InGaN2 (space group R-3m, rhombohedral), -3% biaxial strain in the (0001) plane | PBEsol | strain normal to the (0001) plane 1.438 %
cristobalite-type PON (space group I212121, orthorhombic) | optB86b-vdW | volume 12.3 Å³/atom
chalcopyrite BeSiN2 (space group I-42d, tetragonal) | r2SCANh | theoretical band gap 4.93 eV
Sr2ZnAs2 (space group I4/mmm, tetragonal) | PBEsol | lowest optical phonon at the zone centre (negative if imaginary) 34.08 cm⁻¹
KI (space group Fm-3m) | PBEsol | shear modulus (Hill average) 6.08 GPa | Young's modulus (Hill average) 15.63 GPa | elastic constant C11 29.61 GPa | elastic constant C12 3.45 GPa | elastic constant C44 3.43 GPa | Poisson's ratio (Hill average) 0.286 [measured: shear modulus = 6 GPa, Young's modulus = 14 GPa, C11 = 27.6 GPa (295 K), C12 = 4.5 GPa (NaCl type, single crystal, 298 K), C44 = 3.73 GPa (NaCl type, single crystal, 298 K), Poisson's ratio = 0.3]
SnF2 (space group P41212, tetragonal), started as P41212 | mBJ | theoretical band gap 4.27 eV
TmPt2B (space group P6222, hexagonal) | r2SCAN, quasi-harmonic to first order | mean linear thermal expansion at 300 K by r2SCAN 7.4 10⁻⁶/K | mean linear thermal expansion from 300 to 1000 K by r2SCAN 8.1 10⁻⁶/K | mean Grüneisen parameter at 300 K by r2SCAN 1.72 | thermal pressure coefficient at 300 K by r2SCAN 3.94 MPa/K
double perovskite Ca2FeWO6 (space group P21/c, monoclinic) | r2SCAN+U | density 5.85 g/cm³ | energy above competing phases -13 meV/atom
WTc2Sn (space group Fm-3m, cubic) | r2SCAN | formation energy 0.02 eV/atom
Tm2TeS2 (space group Immm, orthorhombic) | PBEsol, harmonic | lowest optical phonon at Γ (negative if imaginary) by PBEsol 34 cm⁻¹ | highest phonon at Γ without the LO shift by PBEsol 313 cm⁻¹ | lowest phonon among the waves that double the cell (negative if imaginary) by PBEsol 13 cm⁻¹ | most imaginary phonon (negative, or 0 if there is none) by PBEsol 0 cm⁻¹ | top of the phonon spectrum by PBEsol 342 cm⁻¹ | mean phonon frequency by PBEsol 155 cm⁻¹
ZnTe, doped with 10^19.1 cm⁻³ Li, grown at 800 °C with anion share 0.2 | VASP (PBEsol) | log10 of the holes per cm³ 18.98 | acceptor level 0.0447 eV | log10 of the compensating charge per cm³ 18.07 | supersaturation -0.282 eV
Li2CuP (space group P63/mmc, hexagonal) | PBEsol | lattice constant a 3.973 Å | lattice constant c 7.690 Å | density 3.425 g/cm³ | mean distance to the nearest neighbour 2.424 Å [measured: a = 4.048, c = 7.709 Å (150 K, diffraction)]
LiScTiO4 (space group P4122, tetragonal) | r2SCAN | electron self-trapping energy 0.34 eV | depth of the self-trapped electron's level 1.27 eV | depth of the level of an electron self-trapped on Ti 1.27 eV
Hf6OsSb2 (space group P-62m, hexagonal) | PBEsol, Reuss's bound at 300 K | Reuss bulk modulus at 300 K by PBEsol 132 GPa
K2NiF6 (space group Fm-3m, cubic) | r2SCAN+rVV10 | static dielectric constant 4.5
IrAgNiAl3 (space group P4mm) | PBEsol | density of states within about 0.2 eV of the Fermi level 0.257 states/eV per atom | shear modulus (Hill average) 68.78 GPa | Young's modulus (Hill average) 180.2 GPa | elastic constant C11 274.1 GPa | elastic constant C12 103.0 GPa | elastic constant C13 134.8 GPa
3C-Ag | PBE | density of states within about 0.2 eV of the Fermi level 0.271 states/eV per atom | mean Fermi velocity 14.12 10⁵ m/s | shear modulus (Hill average) 28.47 GPa | Young's modulus (Hill average) 77.47 GPa | elastic constant C11 112.6 GPa | elastic constant C12 82.46 GPa [measured: shear modulus = 29 GPa (fcc), Young's modulus = 82.7 GPa (fcc), C11 = 120 GPa (fcc, single crystal, 298 K), C12 = 93.67 GPa (300 K, adiabatic)]
Al2PSb (space group P3m1, trigonal), at 1 GPa | PBEsol | change in volume -1.465 %
Ba3GeO (space group Pm-3m, cubic) | HSE06 | theoretical band gap 0.00 eV [measured: Ba3GeO (orthorhombic inverse perovskite, Pnma): band gap = 0.58 eV (ceramic, 300 K, diffuse reflectance)]
fluorite CdF2 (space group Fm-3m, cubic), on the lattice of CaF2 | PBE | static dielectric constant 10.5 [measured: unstrained CdF2 (Fm-3m): static permittivity = 8.33 (300 K, at 0.1-10 MHz)]
ZrVF6 (space group Fm-3m, cubic), gap: HSE06, wavelength: 589, thickness: 500 | r2SCAN+U with independent particles and HSE06's gap | electronic permittivity by independent particles 2.32
InOI (space group Pmmn) | an optimally tuned hybrid (PBE-based, with a spin-orbit correction) | theoretical excess of the least direct gap over the band gap, by the optimally tuned hybrid 0.14 eV
WS2 (space group P63/mmc, hexagonal), ultrathin sheet, 5 layers | PBE+D3(BJ) | cleavage energy 0.58 J/m2
TiRhNiAl (space group P4mm, tetragonal) | PBE | formation energy -0.72 eV/atom